Formula  Space group  System  observed  Theory  Remark  Result
InAl2B2As5  R3m  +2.25% shear strain between [11-20] and [0001]  -  r²SCAN+D3(BJ)  -  theoretical band gap Eg 0.00 eV
Ga2AsSb channel with an amorphous Y0.7Si0.3O1.65 dielectric  -  -  -  r²SCAN with hybrid band edges  a learned potential made the glass; this method failed its lab check  conduction band offset Ec(insulator) − Ec(semiconductor) 2.534 eV; valence band offset Ev(semiconductor) − Ev(insulator) 3.611 eV
tetragonal NbO5P  -  -  -  r2SCAN meta-GGA  -  elastic stiffness C11 212 GPa; elastic stiffness C12 -36.2 GPa; elastic stiffness C13 23.8 GPa; elastic stiffness C33 105 GPa; elastic stiffness C44 42.7 GPa; elastic stiffness C66 63.2 GPa
BaCuMg2  Cmcm  -  -  r2SCAN meta-GGA  -  elastic stiffness C44 16.5 GPa; elastic stiffness C55 29.5 GPa; elastic stiffness C66 19.0 GPa
Cs2Cu3F12Hg  C2/m  -  -  r2SCAN meta-GGA  -  Fermi-level DOS including spin-orbit effects 0.21 per eV per atom
AlGa2Y4  R-3m  -  -  DFT (PBEsol)  -  lowest optical phonon frequency at Γ (imaginary shown as negative) 81.33 1/cm
As2Ca5Ge2  Cmce  -  -  r²SCAN+rVV10  -  germanium electric field gradient (Vzz) 0.56 ×10²¹ V/m²; (Vxx − Vyy)/Vzz at the Ge site 0.37; modulus of the germanium nuclear quadrupole coupling e²Qq/h 2.66 MHz; highest ν_NQR(Ge) 0.438 MHz; arsenic electric field gradient (Vzz) 1.48 ×10²¹ V/m²; (Vxx − Vyy)/Vzz at the As site 0.51
AuCuInTi  F-43m  -  -  r2SCAN meta-GGA  -  DOS at EF 0.42 per eV per atom
NaTlAl2Cl8  R-3  -  -  HSE06 hybrid DFT  -  theoretical band gap Eg 6.63 eV
AlCr4NiS8  F-43m  -  -  r2SCAN meta-GGA  -  phonon free energy Fph(50 K) 49 meV/atom; phonon free energy Fph(100 K) 47 meV/atom; phonon free energy Fph(200 K) 37 meV/atom; phonon free energy Fph(298 K) 17 meV/atom; phonon free energy Fph(600 K) -83 meV/atom; phonon free energy Fph(1000 K) -273 meV/atom
O3RuSr  R-3c  -  O3RuSr (Pnma): longitudinal speed of sound = 6.31 km/s (at 97% of the theoretical density, at room temperature, by ultrasonic pulse-echo, on a sintered polycrystal), transverse speed of sound = 3.083 km/s (polycrystal, 295 K, experimental column of Table IV), Debye temperature = 413 K (polycrystal, calorimetric, T^3 term of the low-temperature specific heat)  r2SCAN meta-GGA  metallic, and in good metals electrons carry most of the heat  B/G 2.74; longitudinal wave velocity 6.60 km/s; transverse sound velocity 3.27 km/s; average elastic wave velocity vm 3.67 km/s; θ_Debye 475 K; lower limit of lattice thermal conductivity 1.4 W/(m K)
NiRh4SnZn2  P4/mmm  119Sn nuclear gamma resonance (NGR) spectrum  -  r2SCAN meta-GGA  -  isomer shift (IS) at the Sn site relative to CaSnO3 or SnO2 1.27 mm/s; QS(Sn) -0.05 mm/s; tin electric field gradient (Vzz) 0.59 ×10²¹ V/m²; (Vxx − Vyy)/Vzz at the Sn site 0.00